Simulation summary

PBEsol gives NbAs (I41md) a mean linear thermal expansion coefficient at 300 K of 6.094 10⁻⁶/K, a mean Grüneisen parameter at 300 K of 1.467, a heat capacity at constant pressure at 300 K of 45.96 J/(mol K) and an entropy at 298.15 K of 54.08 J/(mol K). In experiments on it, the heat capacity is 46.08 J/(mol K) (Weyl semimetal phase, single crystal, 300 K, thermal relaxation calorimetry).

r²SCAN predicts that CaFePN (P4/nmm) has an energy above hull of 0.0 meV/atom, a cohesive energy of 4.75 eV/atom, a states at Fermi level of 0.30 per eV per atom, an unenhanced Sommerfeld coefficient of 2.88 mJ/(mol K²) and a density of 4.35 g/cm³.

PBEsol+DMFT predicts that NbAu6Zn intermetallic (P4/mmm) has an electronic heat capacity coefficient γ of 17.928 mJ/(mol K²).

r²SCAN predicts that Cs4PaO2(CO3)3 (C2/c) has an isochoric heat capacity (50 K) of 146 J/(mol K), an isochoric heat capacity (100 K) of 236 J/(mol K), an isochoric heat capacity (200 K) of 300 J/(mol K), an isochoric heat capacity (298 K) of 340 J/(mol K), an isochoric heat capacity (600 K) of 412 J/(mol K) and an isochoric heat capacity (1000 K) of 446 J/(mol K).

r²SCAN predicts that LaPt10Bi intermetallic (Pmmm) has an energy above hull of 48 meV/atom, a cohesive energy of 5.66 eV/atom, a states at Fermi level of 0.66 per eV per atom, an unenhanced Sommerfeld coefficient of 18.7 mJ/(mol K²), a density of 17.2 g/cm³ and a formation energy with spin-orbit coupling of -0.363 eV/atom.

PBEsol+DMFT gives LaCr2SiGeC (P4mm) an electronic heat capacity coefficient γ of 20.244 mJ/(mol K²).

PBEsol+DMFT predicts that Nb4InGeN2 (P-6m2) has an electronic heat capacity coefficient γ of 9.944 mJ/(mol K²).

PBEsol+DMFT gives Ta2Pd intermetallic (I4/mcm) an electronic heat capacity coefficient γ of 8.115 mJ/(mol K²).